First-principles data

PuSi [Pnma] | GAM | average volume per atom 21.9 A^3/atom; vs experiment: volume = 21.85 Å³/atom (diffraction)